DFT-PBEsol predicts that the hafnium tantalum niobium carbide Hf<sub>2</sub>TaNbC<sub>4</sub> (P4/mmm, tetragonal) has a resistivity at 300 K of 19.8 μΩ cm.

DFT (r2SCAN) predicts that HfNbOs2 (Fm-3m) has a magnetic moment of 0.00 μB/atom.

DFT-PBEsol gives the sodium ruthenium mercury arsenide NaRuHgAs (P4/nmm, tetragonal) a theoretical band gap of 0.00 eV.

r2SCAN+U predicts that TbFeO3 (Pnma) (remark: 4f moments left out) has a magnetic moment of 0.00 μB/atom.

DFT-PBE gives CsCl-type RuSi a volume of 12.7 Å³/atom.

DFT-PBEsol predicts that Mo2IrCu (Pmm2) has a formation energy of -0.06 eV/atom.

DFT-PBEsol gives delafossite GaCuO<sub>2</sub> (+1.2% uniaxial strain along [0001]) a lowest optical phonon at the zone centre (negative if imaginary) of 130.4 cm⁻¹, a mean lattice thermal conductivity at 300 K of 27.76 W/(m K) and a mean lattice thermal conductivity at 300 K with a single isotope of each element of 28.32 W/(m K).

DD-r2SCANH with spin-orbit coupling predicts that ilmenite TiCdO<sub>3</sub> has a theoretical band gap of 5.22 eV. As measured, TiCdO3 (R-3) has a band gap of 4.0 eV (film, 151.04 nm, UV-Vis transmission).

DFT (r2SCAN) gives NaSrP (P-62m) (remark: doubtful: it includes the strain energy of another functional's geometry) a formation energy of -0.99 eV/atom.

DFT-PBE gives the cesium thorium arsenide CsTh<sub>3</sub>As<sub>4</sub> (R-3m, rhombohedral) a magnetic moment of 0.00 μB/atom.

r2SCAN+D3(BJ) gives the calcium gold antimonide CaAuSb (F-43m, cubic) a volume of 25.4 Å³/atom. As measured, CaAuSb (P63/mmc) has a volume of 23.85 Å³/atom (diffraction).

DFT-PBE predicts that the Gd-Mg-Pt compound GdMgPt (P-62m, hexagonal) has a shear modulus of 24.6 GPa and a Young's modulus of 67 GPa.

rVV10 gives a two-dimensional crystal of GeBi<sub>2</sub>Te<sub>4</sub> (R-3m, rhombohedral) (2 layers) a cleavage energy of 0.42 J/m2.

Boltzmann equation in PET-MAD (on a structure that the potential relaxed and DFT didn't) gives MgTeO<sub>4</sub> (Cmmm, orthorhombic) (temperature: 300) a mean lattice thermal conductivity at 300 K by the Boltzmann equation in a learned potential of 28.80 W/(m K), a lattice thermal conductivity in its best direction at 300 K by the Boltzmann equation in a learned potential of 48.10 W/(m K), a lattice thermal conductivity in its worst direction at 300 K by the Boltzmann equation in a learned potential of 10.8 W/(m K), a ratio of the best direction's lattice thermal conductivity to the worst's at 300 K by the Boltzmann equation in a learned potential of 4.43, a mean lattice thermal conductivity with one isotope of each element at 300 K by the Boltzmann equation in a learned potential of 29.70 W/(m K) and a mean width of the phonons, as a share of their frequency, at 300 K by the Boltzmann equation in a learned potential of 1.1 %.

r2SCAN+rVV10 predicts that Ge2SiO6 (C2) has a density of 3.86 g/cm³, an energy above competing phases of 77 meV/atom and a cohesive energy of 5.55 eV/atom.

hybrid DFT (HSE06) predicts that the bismuth aluminum tungsten oxide BiAlWO<sub>6</sub> (P312, trigonal) has a volume of 12.2 Å³/atom.

DFT (r2SCAN) gives the calcium mercury telluride Ca<sub>2</sub>HgTe (Cmcm, orthorhombic) a largest atomic moment of 0.07 μB, a magnetisation of 0.05 T and a size of the spin polarisation at Fermi level of 13 %.

DFT (r2SCAN) gives the Mn-Rh-Ir compound Mn<sub>5</sub>RhIr<sub>2</sub> (Cmmm, orthorhombic) a density of 11.43 g/cm³, a cohesive energy of 4.89 eV/atom and a states at Fermi level of 0.54 per eV per atom.

DFT (LDA) predicts that ordered Sc<sub>0.5</sub>In<sub>0.5</sub>N (P4/mmm, tetragonal) has a formation energy of -1.14 eV/atom.

r2SCAN+U gives the cadmium manganese oxide CdMnO<sub>3</sub> (Pnma, orthorhombic) a density of 6.94 g/cm³ and an energy above competing phases of 83 meV/atom.

DFT-PBEsol gives YSeH (P-6m2, hexagonal) a lattice constant a of 3.793 Å, a lattice constant c of 3.850 Å, a density of 5.847 g/cm³, a mean distance to the nearest neighbour of 2.432 Å, a shortest distance from Se to its first shell of neighbours of 2.916 Å and a longest distance from Se to its first shell of neighbours of 2.916 Å. When it is measured, a = 3.833 Å.

DFT (r2SCAN) gives KPO<sub>3</sub> (P2<sub>1</sub>/c, monoclinic) a density of 2.61 g/cm³ and a cohesive energy of 5.00 eV/atom. In the lab, KPO3 (phase not stated) shows a density of 2.392 g/cm³.

r2SCAN+U gives the aluminum chromium vanadium oxide AlCrVO<sub>4</sub> (Imma, orthorhombic) a volume of 9.9 Å³/atom.

DFT-PBE predicts that FeNi (Pnma) has a density of 8.38 g/cm³, an energy above competing phases of 59 meV/atom, a cohesive energy of 4.84 eV/atom and a states at Fermi level of 0.93 per eV per atom. When FeNi (tetrataenite, P4/mmm) is measured, the density is 8.275 g/cm³ (calculated from cell).

DFT-PBEsol gives aluminum trichloride (R-3c) (remark: without LO-TO splitting) a highest zone-center phonon of 366 cm-1.

r2SCAN+rVV10 gives PdK<sub>2</sub>H<sub>8</sub>F<sub>12</sub> (P-1, triclinic) a theoretical least direct gap of 2.36 eV.

DFT (r2SCAN) gives Be<sub>2</sub>PN<sub>3</sub> (Cmc2<sub>1</sub>, orthorhombic) an energy above competing phases of 35 meV/atom and a cohesive energy of 5.36 eV/atom.

r2SCAN+U gives Fe<sub>6</sub>O<sub>5</sub>Cl<sub>8</sub> (C2/m, monoclinic) a largest atomic moment of 3.89 μB, a magnetisation of 0.00 T and a lead of parallel spins over the best other order of -139.7 meV per magnetic atom.

r2SCAN+rVV10 gives the cesium palladium platinum selenide CsPdPtSe<sub>3</sub> (C2/m, monoclinic) a formation energy of -0.72 eV/atom.

DFT (r2SCAN) gives Ba6NiHgSn (Immm) a volume of 42.1 Å³/atom.

DFT-PBEsol predicts that zinc blende ZnS (F-43m, cubic) (remark: without LO-TO splitting) has a highest zone-center phonon of 277 cm-1. In the lab, it shows a highest zone-centre phonon of 277 cm⁻¹ (Raman scattering at room temperature).

r2SCAN+rVV10 gives Rb2CaSnPo4 (Cmc21) a shear modulus of 7 GPa and a Young's modulus of 20 GPa.